DFT results

Pd<sub>4</sub>AuSe in No. 15 | r²SCAN | volume 16.7 Å³/atom
Cs<sub>2</sub>ZrO<sub>3</sub> in No. 63 | HSE | volume 21.9 Å³/atom
CdS<sub>1−x</sub>Se<sub>x</sub> (x = 0.114) in No. 186, substitutionally disordered alloy | r2SCAN+rVV10 | volume 25.4 Å³/atom
GeBi<sub>6</sub>Te<sub>10</sub> in No. 166, ε<sub>biax</sub> = -3.6% in the (0001) plane | r2SCAN+D3(BJ) | volume 32.7 Å³/atom
Ca<sub>3</sub>ZnO<sub>4</sub> in No. 139 | r²SCAN | volume 12.8 Å³/atom
chalcopyrite-type ZnSnSb<sub>2</sub> | HSE06+D3 | volume 30.1 Å³/atom
TaNbPdPt in No. 99 | r²SCAN | volume 16.6 Å³/atom
CoPtSi<sub>2</sub> in No. 4 | MACE-MPA-0 (machine-learned potential) | volume 12.7 Å³/atom
K<sub>2</sub>CuVSe<sub>2</sub>S<sub>2</sub> in No. 15 | r²SCAN | volume 26.3 Å³/atom
Mg<sub>3</sub>Rh<sub>4</sub>Zn in No. 166 | r²SCAN | volume 14.3 Å³/atom
C14H10N4O4 in P-1 | r2SCAN+rVV10 | volume 10.0 Å³/atom [expt.: volume 10.53 Å³/atom (298 K, diffraction)]
MnPd<sub>9</sub>Te<sub>2</sub> in No. 123 | r²SCAN | volume 16.1 Å³/atom
YWGe<sub>3</sub> in No. 194 | r²SCAN | volume 18.9 Å³/atom
Mo<sub>3</sub>N in No. 182 | GGA-PBEsol | volume 12.9 Å³/atom
Co<sub>2</sub>B in No. 140 | MACE-MPA-0 (machine-learned potential) | volume 8.6 Å³/atom [expt.: volume 8.85 Å³/atom (diffraction)]
BaAgSbSe3 in C2/c | r2SCAN+rVV10 | volume 29.2 Å³/atom
NaPS<sub>2</sub> in No. 9 | GGA-PBEsol | volume 22.3 Å³/atom
C15b MgCu<sub>4</sub>Sn, ε<sub>biax</sub> = -1% in the (001) plane | r2SCAN+rVV10 | volume 13.9 Å³/atom
Ba<sub>2</sub>ZrSnO<sub>6</sub> in No. 225, under an applied pressure of 2 GPa | optB88-vdW | volume 14.5 Å³/atom
TiMo<sub>2</sub>TaSi<sub>4</sub> in No. 25, ε<sub>biax</sub> = +2.4% in the (100) plane | GGA-PBEsol | volume 14.9 Å³/atom
FeTa2S6 in Cm | r2SCAN+rVV10 | volume 18.4 Å³/atom
Mg<sub>2</sub>AuGaS<sub>4</sub> in No. 121 | DFT-LDA | volume 21.1 Å³/atom
K<sub>4</sub>Cu<sub>4</sub>Se<sub>3</sub>S in No. 44 | GGA-PBEsol | volume 22.9 Å³/atom
MnRhCoZn in No. 216 | PET-OMat-S (machine-learned potential) | volume 12.6 Å³/atom
BaGdI<sub>4</sub> in No. 15 | r2SCAN+rVV10 | volume 39.0 Å³/atom
Cs2Co3S4 in P63/mmc | r²SCAN | volume 24.8 Å³/atom [expt.: Cs2Co3S4 (Ibam): volume 24.73 Å³/atom (diffraction)]
Cu2Au3Al2 in C2/m | r²SCAN | volume 15.2 Å³/atom
NaTcO<sub>3</sub> in No. 11 | r²SCAN | volume 10.8 Å³/atom
In4S5 in R-3m | r2SCAN+rVV10 | volume 22.2 Å³/atom
Ga3AlN3As in Pm, -1.2% biaxial strain in the (001) plane | GGA-PBEsol | volume 13.3 Å³/atom
Nb<sub>5</sub>Fe<sub>3</sub> in No. 140 | r²SCAN | volume 15.8 Å³/atom
CsRbAs in No. 51 | r2SCAN+rVV10 | volume 42.8 Å³/atom